First-principles data

PBEsol predicts that Ga2AlSb3 in Imm2 has an average volume per atom of 29 A^3/atom. PBE predicts that K2Pt in Fm-3m has an average volume per atom of 38 A^3/atom. HSE06, of the electrons alone, at long wavelengths gives ThHgSbP in P3m1 an optical anisotropy Δn of 0.323 and a refractive index n of 3.970. As measured, unstrained VB2 (P6/mmm) has a resistivity of 13 μΩ cm (295 K, handbook value). PBEsol predicts that hexagonal vanadium diboride (+6.75% [0001]/[11-20] shear strain) has a bulk resistivity at room temperature of 8 uOhm cm. r2SCAN predicts that TlPaO4 in C2/c has a formation energy of -2.5 eV atom⁻¹. Boltzmann equation in r2SCAN predicts that SrMg2Al2N4 in P4/m (temperature: 300) has an isotropic average of the lattice thermal conductivity tensor at room temperature (Boltzmann transport, r2SCAN meta-GGA) of 9.15 W m-1 K-1, a lowest directional κ_L at room temperature (r2SCAN) of 5.97 W m-1 K-1, a lattice thermal conductivity anisotropy κ_max/κ_min at room temperature (r2SCAN) of 2.6, a mode-averaged phonon linewidth normalized by frequency at room temperature with the r2SCAN meta-GGA of 0.9 % and a fraction of the phonon thermal conductivity carried by interband tunneling at room temperature (r2SCAN BTE) of 4 %. Measurements on unstrained ZnS (F-43m) find a highest zone-centre phonon of 277 cm⁻¹ (Raman scattering at room temperature). PBEsol predicts that 2H-zinc(II) sulfide (uniaxial strain ε = -2% along [0001]) (remark: without LO-TO splitting) has a highest-frequency Γ mode without LO–TO splitting of 347 cm-1. AMSET (r2SCAN's bands fitted to HSE06's, with spin-orbit coupling) gives ordered ZnTe0.2Se0.8 in I-4m2 (temperature: 300, bands: hse06, carriers: holes, doping: 19) a Seebeck coefficient calculated with AMSET at room temperature and a hole concentration of 10¹⁹ cm⁻³ of 218 μV K⁻¹. r2SCAN gives Hf2CN in R3m an in-plane ρλ product of 17.06 10⁻¹⁶ Ω m² and a c-axis resistivity–mean free path product of 15.22 10⁻¹⁶ Ω m². r2SCAN+rVV10 predicts that TlPb2SbO4 in Pmm2 has a density ρ of 8.61 g/cm3 and a cohesive energy of 4.08 eV atom⁻¹. r2SCAN predicts that LiFeAlSi in F-43m has a maximum local magnetic moment of 1.64 μ_B, a saturation magnetization of 0.00 T, a spin polarization ratio at the Fermi energy (absolute value) of 0.0 % and an energy of the lowest non-ferromagnetic order relative to the ferromagnetic state of -35 meV per magnetic atom. r2SCAN gives EuMnSi in P63/mmc an average volume per atom of 22 A^3/atom. Experiment gives CdCO3 (R-3c) a volume of 11.39 Å³/atom (diffraction). PET-MAD-S 1.6 (machine-learned potential) gives otavite (cadmium carbonate) in R-3c an average volume per atom of 11 A^3/atom. When unstrained AlAs (F-43m) is measured, the band gap is 2.16 eV (298 K). GW (G0W0@PBE) gives aluminum arsenide (AlAs) (uniaxial strain ε = -2% along [111]) a calculated E_gap of 1.9 eV. rev-vdW-DF2 predicts that a nanosheet of BiSbSeTe2 in Pm (thickness 1 layer) (remark: doubtful) has an E_vac − E_VBM of 5.3 eV. r2SCAN gives HfNiSi in F-43m a CBM effective mass of 0.67 m₀.